Calculated properties

Cs2LiMnS4 (Fddd) / r²SCAN+rVV10 / calculated least direct gap 1.25 eV
Cs3YAc2S6 (C2/m) / HSE06 hybrid DFT / calculated least direct gap 3.54 eV / calculated band gap with spin-orbit coupling 3.34 eV / calculated least direct gap with spin-orbit coupling 3.44 eV
Rb6PbBr8 (R-3) / HSE06 hybrid DFT / calculated least direct gap 4.99 eV / calculated band gap with spin-orbit coupling 4.10 eV / calculated least direct gap with spin-orbit coupling 4.16 eV
C3H6F3O3SSe2 (P-1) / HSE06 hybrid DFT / calculated least direct gap 1.93 eV / calculated band gap with spin-orbit coupling 1.94 eV
strontium hafnate (P4/mbm) / HSE06 hybrid DFT / calculated least direct gap 5.48 eV / calculated band gap with spin-orbit coupling 5.24 eV / calculated least direct gap with spin-orbit coupling 5.33 eV [experiment: SrHfO3 (Pnma): band gap = 6.1 eV (film, spectroscopic ellipsometry); SrHfO3 (cubic perovskite, Pm-3m): band gap = 6.1 eV]
Hg2BeTe3 (Imm2) / r2SCAN meta-GGA / calculated least direct gap 0.54 eV
Cs2TeS4 (C2/m) / HSE06 hybrid DFT / calculated least direct gap 2.43 eV / calculated band gap with spin-orbit coupling 2.16 eV / calculated least direct gap with spin-orbit coupling 2.40 eV
GaPO3ClF (P3) / HSE06 hybrid DFT / calculated least direct gap 6.49 eV
silver indium sulfide (Fd-3m) / HSE06 hybrid DFT / calculated least direct gap 0.88 eV / density 5.97 g/cm³ / energy above competing phases 98 meV/atom [experiment: AgInS2 (chalcopyrite, I-42d): band gap = 1.9 eV, density = 5 g/cm³ (low-temperature form)]
ordered Cs0.5K0.5MgP (P4mm) / HSE06 hybrid DFT / calculated least direct gap 2.35 eV / calculated band gap with spin-orbit coupling 2.23 eV
PdSbO4 (P2/c) / HSE06 hybrid DFT / calculated least direct gap 1.37 eV
TiGe2N4 (R-3m) / r2SCAN meta-GGA / calculated least direct gap 1.64 eV